[r²SCAN] carbon dioxide (space group I4̄m2): total (electronic + ionic) dielectric constant = 6.0 [measured: CO2 (Pa-3): static permittivity 2.12 (polycrystal, 96% dense, time-domain reflectometry)]
[r2SCAN + SOC] Ba3 S8 V2 (space group R3̄m), CB electrons (remark: The undoped crystal's own electrons and holes change the coefficient by 10 μV/K or more up to 10¹⁸ per cm³ at 900 K, and the second set's often at heavier doping and lower temperature too. Those values hang on the gap, and on giving electrons and holes the same relaxation time. r2SCAN usually makes a gap too narrow. HSE06 gives these bands a gap of 2.12 eV): Seebeck coefficient at 900 K and a carrier concentration of 1e+18 cm⁻³ = -748 μV/K, Seebeck coefficient at 900 K and a carrier concentration of 1e+19 cm⁻³ = -577 μV/K, Seebeck coefficient at 900 K and a carrier concentration of 1e+20 cm⁻³ = -378 μV/K, Seebeck coefficient at 900 K and a carrier concentration of 1e+21 cm⁻³ = -180 μV/K